{"formula": "MgPtPdGe", "sg": "F-43m", "case": "neutral Pt vacancy, 32-atom cell", "xc": "DFT-PBEsol", "DOS near EF (about ±0.4 eV) [states/eV per atom]": 0.438}
{"formula": "Sn4ZnIr3Ba2", "sg": "P-4m2, #115", "xc": "DFT (r2SCAN)", "density of states at the Fermi level with spin-orbit coupling [per eV per atom]": 0.68}
{"formula": "VMgO2", "sg": "R-3m, #166", "xc": "r²SCAN+U", "V/N [A^3/atom]": 9.7}
{"formula": "ScIn3S6", "sg": "Pm", "xc": "r²SCAN+rVV10", "magnetic moment [μ_B/atom]": 0.00}
{"formula": "CaMoO4(112) [I41/a] covered by CdCl2(0001) [R-3m]", "xc": "r²SCAN+rVV10 with HSE06 band edges", "valence band offset of CdCl2 with respect to CaMoO4 [eV]": -0.10, "conduction band offset of CdCl2 with respect to CaMoO4 [eV]": -0.06}
{"formula": "Na2AgSnCl8", "sg": "P-1", "xc": "hybrid DFT (HSE06)", "theoretical direct gap Eg^dir [eV]": 1.65, "theoretical Eg (with SOC) [eV]": 1.61}
{"formula": "NiZnTa", "sg": "P63/mmc, #194", "xc": "hybrid DFT (HSE06)", "remark": "without LO-TO splitting", "ω_max(Γ) [cm-1]": 234}
{"formula": "LaPS", "sg": "Pnma, #62", "xc": "DFT (r2SCAN)", "La 5d electron count per atom (filled states)": 1.9, "La 4f electron count per atom (filled states)": 0.2, "centre of gravity of the occupied La 4f states with respect to the top of the valence band [eV]": -1.99, "P 3p electron count per atom (filled states)": 3.5, "S 3p electron count per atom (filled states)": 4.7, "centre of gravity of the occupied S 3p states with respect to the top of the valence band [eV]": -2.68}
{"formula": "Mn2NiSe5", "sg": "Cmcm, #63", "xc": "r²SCAN+rVV10", "average volume of nickel atoms by Bader partitioning [Å3]": 11.9, "average volume of manganese atoms by Bader partitioning [Å3]": 10.2, "average volume of selenium atoms by Bader partitioning [Å3]": 26.8}
{"formula": "Ga2Co2Cr3", "sg": "R3m, #160", "xc": "DFT (r2SCAN)", "maximum sphere-projected spin moment [Bohr magnetons]": 2.64}
{"formula": "Lu3Si5/Si(110) metal-semiconductor junction, with Y segregation", "xc": "DFT (r2SCAN)", "interface energy [J/m²]": 0.01}
{"formula": "PtFe3Sc2", "sg": "P63/mmc, #194", "xc": "DFT (r2SCAN)", "ρλ along the worst axis [×10⁻¹⁶ Ω m²]": 21.7, "charge-current spin polarization Pj [%]": 48}
{"formula": "ordered Mg0.5Hg0.5O", "sg": "R-3m, #166", "xc": "DFT (LDA)", "E_f [eV atom⁻¹]": -1.81}
{"formula": "SrSnP2O8", "sg": "C2/c, #15", "case": "O interstitial (O_i), in the growth limit that most favours this defect", "xc": "r²SCAN with HSE06 band edges", "defect formation energy at the valence band maximum (q = +2) [eV]": 1.20, "defect formation energy at the valence band maximum (q = +1) [eV]": 1.43, "defect formation energy at the valence band maximum (q = 0) [eV]": 3.10, "defect formation energy at the valence band maximum (q = -1) [eV]": 6.49, "defect formation energy at the valence band maximum (q = -2) [eV]": 10.56}
{"formula": "SrRb4Br6", "sg": "R-3c, #167", "xc": "r²SCAN+rVV10", "principal EFG component Vzz at the Sr site [×10²¹ V/m²]": -0.148, "(Vxx − Vyy)/Vzz at the Sr site": 0.00, "absolute value of the nuclear quadrupole coupling constant of strontium [MHz]": 1.09, "frequency of the uppermost Sr NQR line [MHz]": 0.182, "principal EFG component Vzz at the Br site [×10²¹ V/m²]": 2.34, "(Vxx − Vyy)/Vzz at the Br site": 0.99}
{"formula": "Hf2Te", "sg": "Pnma, #62", "xc": "DFT (r2SCAN)", "G [GPa]": 54, "modulus of elasticity [GPa]": 141}
{"formula": "ZnZrNb2O8", "sg": "P2", "case": "Zr vacancy", "xc": "r²SCAN with HSE06 band edges", "remark": "further charges may be stable", "ZPL energy for electron capture by the 0 charge state [eV]": 2.84, "lattice relaxation energy for electron capture by the 0 charge state [eV]": 1.59, "free-to-bound emission peak (radiative electron capture, initial q = 0) [eV]": 1.25, "300 K emission peak width (FWHM) for capture of a CBM electron by the 0 charge state [eV]": 0.87}
{"formula": "P213 ZrOS(100) on P63/mmc WSe2(0001), fit 2", "xc": "r²SCAN+rVV10", "work of separation per unit area [J/m²]": 0.612, "shortest distance across the interface [Å]": 2.87, "interface dipole Δ [eV]": 0.0474}
{"formula": "ordered Na0.5Li0.5RuS3", "sg": "C2, #5", "xc": "hybrid DFT (HSE06)", "theoretical band gap [eV]": 1.27}
{"formula": "Au4Ba2GeSb3", "sg": "P-4m2, #115", "xc": "r²SCAN+rVV10", "Re(ε) at 633 nm": 2.9, "ε2 at 633 nm": 15}
{"formula": "Ca6O5F", "sg": "C2/m, #12", "xc": "DFT (r2SCAN)", "Re(ε) at 633 nm": 0.42, "ε2 at 633 nm": 0.29}
{"formula": "AlGa4Co", "sg": "I4/mcm, #140", "xc": "DFT (r2SCAN)", "reflectivity at 450 nm [%]": 60, "reflectivity at 550 nm [%]": 62, "reflectivity at 633 nm [%]": 62, "reflectivity at 650 nm [%]": 62}
{"formula": "CeSe4Br6", "sg": "P-1, #2", "xc": "r²SCAN+rVV10 shifted to the HSE06 gap", "theoretical onset energy in excess of the band gap Eg [eV]": 0.09, "optical absorption edge at 10 μm⁻¹ (direct transitions only) [eV]": 1.67, "589 nm absorption coefficient due to k-conserving transitions [per μm]": 29, "ideal PCE at 0.5 μm absorber thickness (direct transitions only) [%]": 29.1}
{"formula": "RhMnV2", "sg": "P4/mmm, #123", "xc": "DFT (r2SCAN)", "Drude plasma frequency [eV]": 4.96, "rms Fermi velocity ⟨v_F²⟩^(1/2) [×10⁵ m/s]": 4.03, "ρλ [×10⁻¹⁶ Ω m²]": 8.84, "lowest Drude plasma frequency [eV]": 4.79, "Drude plasma energy (maximum over directions) [eV]": 5.29, "figure of merit ρλ along the optimal transport axis [×10⁻¹⁶ Ω m²]": 8.48}
{"formula": "ordered In0.5Ga0.5P", "sg": "Cmmm, #65", "case": "periodic 1/1 multilayer", "xc": "mBJ", "remark": "doubtful", "electron effective mass m* [m0]": 0.36, "experiment": "In0.5Ga0.5P (alloy, F-43m): electron mass = 0.092 m_e (film, optically detected cyclotron resonance)"}
{"formula": "C8H7KO2Se", "sg": "P21/c, #14", "xc": "r²SCAN+rVV10", "me* at 15° from a [m0]": 14, "electron effective mass along the b axis [m0]": 23, "me* at 15° from the ab-plane normal [m0]": 44}
{"formula": "vanadium diboride", "sg": "R-3m, #166", "case": "uniaxial strain ∥ [0001]: +0.8%", "xc": "SevenNet-0 (machine-learned potential)", "remark": "without LO-TO splitting", "ω_max(Γ) [cm-1]": 977}
{"formula": "Al2BeSiN4", "sg": "I-42m, #121", "case": "vacancy on the Be sublattice (VBe), in the growth limit that most favours this defect", "xc": "r²SCAN with HSE06 band edges", "defect formation energy at the valence band maximum (q = +4) [eV]": 3.66, "defect formation energy at the valence band maximum (q = -1) [eV]": 6.74, "defect formation energy at the valence band maximum (q = -2) [eV]": 9.31}
{"formula": "Co2Mg2Sc7", "sg": "Imm2, #44", "xc": "DFT (r2SCAN)", "Drude plasma frequency [eV]": 1.93, "rms Fermi velocity ⟨v_F²⟩^(1/2) [×10⁵ m/s]": 2.03, "ρλ [×10⁻¹⁶ Ω m²]": 29.0, "lowest Drude plasma frequency [eV]": 1.44, "Drude plasma energy (maximum over directions) [eV]": 2.61, "figure of merit ρλ along the optimal transport axis [×10⁻¹⁶ Ω m²]": 16.3}
{"formula": "ordered ZnHf0.5Ti0.5N2", "sg": "Pc, #7", "xc": "DFT (r2SCAN)", "G [GPa]": 80, "modulus of elasticity [GPa]": 209}
{"formula": "BeAg2GeSe4", "sg": "I-4, #82", "case": "H interstitial (H_i)", "xc": "r²SCAN with HSE06 band edges", "E(+1/−1) - E_VBM [eV]": 1.20, "E_CBM - E(+1/−1) [eV]": 0.49}
{"formula": "Bi2TeO6", "sg": "Cmce, #64", "case": "vacancy on the Bi sublattice (VBi), atomic chemical potentials pinned by the products of host decomposition", "xc": "r²SCAN with HSE06 band edges", "remark": "further charges may be stable; By its imaginary polar vibration the perfect crystal would distort at 0 K, and these numbers are for the undistorted form", "formation energy with the Fermi level at midgap [eV]": 3.61}